Calculated properties

Within HSE06, V2O5 in P-1 is found to have a theoretical E_g^dir of 3.54 eV and a theoretical electronic band gap E_g with SOC included of 3.44 eV. Experimentally, V2O5 (Pmmn) has a smallest direct gap of 2.3 eV (powder, diffuse reflectance) and an optical gap of 2.31 eV (powder, diffuse reflectance).

PtPd2Ga in P4/mmm was studied in PET-MAD-S 1.6 (machine-learned potential), where its G_VRH equals 54.01 GPa, its Hill Young's modulus E_H equals 146.8 GPa, its elastic stiffness c11 equals 210.8 GPa, its elastic stiffness c12 equals 173.9 GPa, its elastic stiffness c13 equals 138.6 GPa and its elastic stiffness c33 equals 235.3 GPa.

Within HSE06, MgGa2Te4 in I422 (remark: doubtful: it includes the strain energy of another functional's geometry) is found to have an enthalpy of formation of -0.4 eV atom⁻¹.

Within r2SCAN, HfTi2V2N5 in R3m is found to have an enthalpy of formation of -1.6 eV atom⁻¹.

Within HSE06 with spin–orbit coupling, holes in SnGe2Si in I-42d is found to have a highest power factor normalised by the relaxation time at room temperature of 7.5 ×10¹⁰ W/(m K² s), a highest power factor normalised by the relaxation time at 600 K of 27 ×10¹⁰ W/(m K² s) and a highest power factor normalised by the relaxation time at 900 K of 55 ×10¹⁰ W/(m K² s).

La2Zn2Si in C2/m was studied in r2SCAN, where its intensity reflection coefficient at 450 nm equals 48 %, its intensity reflection coefficient at 550 nm equals 52 %, its intensity reflection coefficient at 633 nm equals 51 % and its intensity reflection coefficient at 650 nm equals 51 %.

An arsenic atom occupying a silicon lattice site in 10H-SiC in P3m1 (site 1c at 2/3 1/3 0.7, in the growth that favours it most) was studied in r2SCAN with HSE06 band edges, where its formation energy at the VBM for charge state +1 equals 0.12 eV and its formation energy at the VBM for charge state 0 equals 2.95 eV.

Within r2SCAN, Ta3WMo in P-1 is found to have a shortest W–Mo distance of 2.75 Å, a minimum W–W interatomic distance of 2.75 Å and a shortest Ta–Mo distance of 2.76 Å.

Ca2BiNbO6 in C2/m was studied in MACE-MPA-0 (machine-learned potential) (remark: without LO-TO splitting), where its highest Γ-point phonon frequency equals 691 1/cm.

Within r2SCAN+rVV10, C5H12BrNO in P21/m is found to have a number of 2p electrons per carbon atom in filled states of 2.9, a barycentre of the filled part of the C 2p band referenced to the valence band edge E_v of -5.34 eV, a number of 1s electrons per hydrogen atom in filled states of 0.7, a barycentre of the filled part of the H 1s band referenced to the valence band edge E_v of -5.56 eV, a number of 2p electrons per oxygen atom in filled states of 4.5 and a barycentre of the filled part of the O 2p band referenced to the valence band edge E_v of -3.71 eV.

Within r2SCAN, ZnGa2 in I4/mmm is found to have a volume-normalized absorption cross section of a small nanosphere in water (400–700 nm) of 2.2 μm²/μm³ and a volume-normalized absorption cross section of a small nanosphere in water (700–1350 nm) of 0.65 μm²/μm³.

Sr3Ca3CoCu2Al3 in Cm (at 2 GPa) was studied in SG4, where its cell volume per atom equals 28 Å³/atom.

Within PBEsol+U, CuO in P4_2/mmc is found to have a highest infrared-active longitudinal optical mode frequency of 608 1/cm.

Within r2SCAN, a (11-21) slab of FeCoAs in P-62m (terminated by 2 As over 2 Fe and, on the other side, terminated by CoAs over Fe) is found to have an avg. surface energy γ_s of 1.10 J/m^2 and an isotropic part of the mean tensile surface stress of 2.5 N/m.

Within r2SCAN, MgPtAu in Cmcm is found to have a DOS at E_F with SOC of 0.32 per eV per atom.

A (100) slab of Sr2Fe3O3Se2 in Pbam (terminated by O over Fe and SrSe) was studied in r2SCAN, where its site-projected magnetic moment of the outermost Fe atoms equals 3.18 μB.

Within SCAN+rVV10, Al7P2As2Sb3 in I-4m2 is found to have a cell volume per atom of 25 Å³/atom.

Within LDA, a neutral missing zinc atom in Li2MgZnN2 in R3m (24-atom cell, from the pure elements) (remark: doubtful: it includes the strain energy of another functional's geometry) is found to have an energy of formation of 2.9 eV.

Within r2SCAN, Ti3RuIr2 in P4/mmm (remark: metallic, and in good metals electrons carry most of the heat) is found to have a B/G ratio of 2.48, a longitudinal elastic wave velocity (v_l) of 5.51 km/s, a shear sound velocity of 2.82 km/s, an average sound velocity of 3.16 km/s, a Debye characteristic temperature of 384 K and a lower limit of lattice thermal conductivity of 1.0 W/m·K.

Sr2PdSi3 in Fmmm was studied in r2SCAN, where its unscreened Drude plasma frequency ħω_p equals 3.04 eV, its unscreened plasma energy (minimum over polarisation directions) equals 1.72 eV, its lowest-energy plasmon equals 12.72 eV, its fraction of incident sunlight absorbed by an opaque specimen equals 57 %, its daylight transmission at 10 nm thickness equals 46 % and its hyperbolic window width equals 0.00 eV.

Within r2SCAN, the (0001) surface of InAl11O17 in P63/mmc (ending in half a plane of InO over Al) is found to have an outward relaxation of surface O atoms relative to the slab center of 0.04 Å and an outward relaxation of surface In atoms relative to the slab center of 2.00 Å.

Within r2SCAN+rVV10, SrSbSe2F in P4/nmm is found to have a cell volume per atom of 24 Å³/atom.

LaYPS in R3m was studied in rMS-RPBEl, where its density of states within about 0.2 eV of the Fermi energy equals 0.343 states/eV per atom and its average v_F equals 6.824 10⁵ m/s.

Ga2PSb in R3m (-1.2% biaxial strain in the (0001) plane) was studied in revPBE0+SOC, where its theoretical band-gap energy equals 0.7 eV.